r2SCAN run on Bi3 In1 Zr5 (space group P63/mcm, #193) finished: rigidity modulus = 56 GPa, elastic modulus (E) = 142 GPa
r2SCAN run on B1 lithium bromide finished: atomic volume = 21 A^3/atom; vs observed: volume = 20.81 Å³/atom (diffraction)
WC run on plutonium(III) oxysulfide (Pu2O2S) (space group P-3m1, #164), +2.4% uniaxial strain along [0001] finished: maximum spin magnetic moment on a single atom = 4.588 μ_B
r²SCAN+rVV10 run on Ca1 Ga1 I3 (space group C2/m, #12) finished: average Bader charge of Ca = 1.51 e, average Bader charge of Ga = 0.58 e, average Bader charge of I = -0.70 e
the Bethe-Salpeter equation for an X-ray absorption spectrum (on r²SCAN's bands) run on orthorhombic silver sulfate finished: X-ray absorption cross section at the first maximum of the oxygen K edge from the Bethe–Salpeter equation = 2.91 Mb
BEEF-vdW run on Ag2 Ba1 Cu1 In1 (space group I4mm, #107), +3% uniaxial strain along [001] finished: average DOS within approximately ±0.2 eV of the Fermi level = 0.544 states/eV per atom
PBEsol run on NiSi2 (space group Pnnm) (remark: without LO-TO splitting) finished: ω_max(Γ) = 427 cm^-1
optB88-vdW run on Ag3 In1(100) slab (space group I4/mmm, #139), 4.2 Å film (remark: doubtful: it includes the strain energy of another functional's geometry) finished: surface formation energy = 0.9 J/m^2
r2SCAN run on Ag1 Hf2 S4 (space group Fd-3m, #227) finished: imaginary dielectric function ε2 (interband only) at 0.5 eV = 3.7, imaginary dielectric function ε2 (interband only) at 0.75 eV = 1.4, imaginary dielectric function ε2 (interband only) at 1 eV = 1.8, imaginary dielectric function ε2 (interband only) at 1.25 eV = 2.6, imaginary dielectric function ε2 (interband only) at 1.5 eV = 0.88, imaginary dielectric function ε2 (interband only) at 2 eV = 0.49
r²SCAN with HSE06 band edges run on beta-Li3PO4 (space group Pmn21), Na on Li's site, site 2a at 0 0.16 0, in the growth that favours it most finished: formation energy with the Fermi level at midgap = 0.27 eV
r2SCAN run on Ag1 Al2 Zn2 (space group R-3m, #166) finished: ε1 at 633 nm = -40, Im(ε) at 633 nm = 26
HSE06 run on Al1 B1 Ga3 P5 (space group R3m, #160), -2.25% uniaxial strain along [11-20] finished: calculated smallest valence-to-conduction band gap at the same k-point = 1.473 eV, total energy per atom referenced to zero strain = 4.586 meV atom⁻¹, uniaxial stress (tension positive) = -3.535 GPa